Crystal; Symmetry; System; Functional; Remark; Result; experimental value
SnSr2O4; P42/ncm, tetragonal; As substituting for O (site 3 of 3), 1 in 16; hybrid DFT (HSE06); -; "theoretical largest spacing between adjacent energy levels near the Fermi level 2.555 eV; theoretical electronic gap between occupied and empty levels 0.000 eV"; undoped SnSr2O4 (Cmce): optical gap 4.6 eV (roughly, at an unstated temperature, by optical absorption)
InSc4YN6; P3m1, trigonal; neutral N vacancy (site 6 of 6), 36-atom cell; MGGAC; -; "theoretical largest spacing between adjacent energy levels near the Fermi level 0.654 eV; theoretical electronic gap between occupied and empty levels 0.000 eV"; -
Bi2AgO3F; P21/m, monoclinic; -; DFT (LDA); -; "theoretical largest spacing between adjacent energy levels near the Fermi level 1.383 eV; theoretical electronic gap between occupied and empty levels 1.383 eV"; -
VTiZr2S8; P-3m1, trigonal; -; HSE06+D3(BJ); -; "theoretical largest spacing between adjacent energy levels near the Fermi level 0.202 eV; theoretical electronic gap between occupied and empty levels 0.202 eV; largest local spin magnetic moment μ_spin 1.362 μB"; -
Li5PbNb2O8; P2; close pair; DFT (PBEsol); doubtful: the moment doesn't fit the electron count, so bands are partly filled on this k-mesh; "theoretical largest spacing between adjacent energy levels near the Fermi level 1.934 eV; theoretical electronic gap between occupied and empty levels 0.000 eV"; -
SnHf3O8; P2, monoclinic; Zr substituting for Hf (site 1 of 3), 1 in 6; r2SCAN+D3(BJ); -; "theoretical largest spacing between adjacent energy levels near the Fermi level 4.436 eV; theoretical electronic gap between occupied and empty levels 4.436 eV"; -
CuAu-ordered InCuS2; P-4m2, tetragonal; Bi substituting for In, 1 in 8; mTASK; -; "theoretical largest spacing between adjacent energy levels near the Fermi level 1.213 eV; theoretical electronic gap between occupied and empty levels 1.213 eV"; undoped InCuS2 (I-42d): band gap 1.53 eV (bulk)
CdAg2SiS2Se2; Fmm2, orthorhombic; O substituting for S, 1 in 8; PBE0-1/3+SOC; -; "theoretical largest spacing between adjacent energy levels near the Fermi level 2.461 eV; theoretical electronic gap between occupied and empty levels 2.461 eV"; -